DFT results

formula	space group	theory	result	lab value
Ba1 Mn2 P2	P-3m1, trigonal	PBEsol	DOS near E$_{F}$ (about ±0.2 eV) 0.725 states/eV per atom; spin polarization near E$_{F}$ 6.80 %; maximum local spin moment 1.840 μ_B	Ba1 Mn2 P2 (ThCr2Si2-type tetragonal, I4/mmm): ordered moment 4.2 μB (powder, for Mn, neutron diffraction)
SrSiN2	P21/c	r²SCAN	crystallographic density D$_{x}$ 4.33 g cm⁻³; energy above the convex hull of competing phases -90 meV/atom; energy of cohesion 5.40 eV atom⁻¹	-